First-principles data

Calculations on Ta4GeB3 [P63/mmc] with r2SCAN meta-GGA yield an energy above hull of 110 meV/atom, a cohesive energy of 7.43 eV/atom, a states at Fermi level of 0.31 per eV per atom, an unenhanced Sommerfeld coefficient of 5.84 mJ/(mol K²), a density of 12.88 g/cm³ and a formation energy with spin-orbit coupling of -0.646 eV/atom.
Calculations on InNi$_{2}$Y$_{2}$ [Cmmm] with r2SCAN meta-GGA yield an energy above hull of 0.0 meV/atom, a cohesive energy of 4.53 eV/atom, a states at Fermi level of 0.53 per eV per atom, an unenhanced Sommerfeld coefficient of 6.20 mJ/(mol K²) and a density of 6.70 g/cm³.
With r2SCAN+rVV10, we obtain for CuGeSe3 [P21/m] an energy above hull of 87 meV/atom, a cohesive energy of 3.45 eV/atom, a states at Fermi level of 0.27 per eV per atom, an unenhanced Sommerfeld coefficient of 3.15 mJ/(mol K²) and a density of 5.23 g/cm³.
Calculations on Ba2YPoO6 [R-3] with r2SCAN meta-GGA yield an energy above hull of 0.0 meV/atom, a cohesive energy of 5.34 eV/atom, a states at Fermi level of 0.20 per eV per atom, an unenhanced Sommerfeld coefficient of 4.6 mJ/(mol K²), a density of 6.81 g/cm³ and a formation energy with spin-orbit coupling of -2.528 eV/atom.
Calculations on GeRhRuV [I$\bar{4}$m2] with r2SCAN meta-GGA yield an energy above hull of 51 meV/atom, a cohesive energy of 5.50 eV/atom, a states at Fermi level of 0.56 per eV per atom, an unenhanced Sommerfeld coefficient of 5.28 mJ/(mol K²) and a density of 10.02 g/cm³.
With r2SCAN+rVV10, we obtain for B1 CeSb an energy above hull of 0.0 meV/atom, a cohesive energy of 4.93 eV/atom, a states at Fermi level of 0.45 per eV per atom, an unenhanced Sommerfeld coefficient of 2.12 mJ/(mol K²), a density of 6.48 g/cm³ and a formation energy with spin-orbit coupling of -1.364 eV/atom. Experimentally, it has a Sommerfeld coefficient of 20 mJ/(mol K²) (NaCl type) and a formation enthalpy of -253 kJ/mol (powder, 300 K, calorimetry).
Calculations on Co$_{3}$NSn [Fd$\bar{3}$m] with r2SCAN meta-GGA yield an energy above hull of 42 meV/atom, a cohesive energy of 4.41 eV/atom, a states at Fermi level of 0.38 per eV per atom, an unenhanced Sommerfeld coefficient of 4.45 mJ/(mol K²), a density of 8.31 g/cm³ and a formation energy with spin-orbit coupling of 0.039 eV/atom.
Calculations on H$_{3}$IrY [Cmcm] with r2SCAN meta-GGA yield an energy above hull of 0.0 meV/atom, a cohesive energy of 4.37 eV/atom, a states at Fermi level of 0.08 per eV per atom, an unenhanced Sommerfeld coefficient of 0.95 mJ/(mol K²), a density of 9.33 g/cm³ and a formation energy with spin-orbit coupling of -0.714 eV/atom.
With r2SCAN meta-GGA, we obtain for AtAu$_{4}$Cs$_{7}$ [Cm] an energy above hull of 55 meV/atom, a states at Fermi level of 0.72 per eV per atom, an unenhanced Sommerfeld coefficient of 20.4 mJ/(mol K²), a density of 4.91 g/cm³ and a formation energy with spin-orbit coupling of -0.411 eV/atom.
With r2SCAN meta-GGA, we obtain for Ca2AgGa4Al3 [P-4m2] an energy above hull of 39 meV/atom, a cohesive energy of 3.28 eV/atom, a states at Fermi level of 0.22 per eV per atom, an unenhanced Sommerfeld coefficient of 5.2 mJ/(mol K²) and a density of 4.53 g/cm³.
With r2SCAN meta-GGA, we obtain for AlMg$_{2}$Pd [P6$_{3}$/mmc] an energy above hull of 3 meV/atom, a cohesive energy of 3.29 eV/atom, a states at Fermi level of 0.28 per eV per atom, an unenhanced Sommerfeld coefficient of 2.68 mJ/(mol K²) and a density of 4.20 g/cm³.
Calculations on Al$_{4}$Mg$_{8}$Sr [I4/mmm] with r2SCAN meta-GGA yield an energy above hull of 17 meV/atom, a cohesive energy of 2.38 eV/atom, a states at Fermi level of 0.40 per eV per atom, an unenhanced Sommerfeld coefficient of 12.1 mJ/(mol K²) and a density of 2.27 g/cm³.
Calculations on CaAlSi [P63/mmc] with r2SCAN meta-GGA yield an energy above hull of 0.0 meV/atom, a cohesive energy of 3.89 eV/atom, a states at Fermi level of 0.35 per eV per atom, an unenhanced Sommerfeld coefficient of 2.49 mJ/(mol K²) and a density of 2.38 g/cm³.
Calculations on Ca$_{2}$PSr [R$\bar{3}$m] with r2SCAN+rVV10 yield an energy above hull of 114 meV/atom, a cohesive energy of 3.22 eV/atom, a states at Fermi level of 0.34 per eV per atom, an unenhanced Sommerfeld coefficient of 3.16 mJ/(mol K²) and a density of 2.09 g/cm³.
With r2SCAN meta-GGA, we obtain for COs$_{2}$Si$_{2}$Th$_{2}$ [C2/m] an energy above hull of 0.0 meV/atom, a cohesive energy of 7.16 eV/atom, a states at Fermi level of 0.60 per eV per atom, an unenhanced Sommerfeld coefficient of 9.94 mJ/(mol K²), a density of 11.87 g/cm³ and a formation energy with spin-orbit coupling of -0.719 eV/atom.
With r2SCAN meta-GGA, we obtain for Dy2B4C [Immm] an energy above hull of 0.0 meV/atom, a states at Fermi level of 0.22 per eV per atom, an unenhanced Sommerfeld coefficient of 3.57 mJ/(mol K²) and a density of 7.79 g/cm³.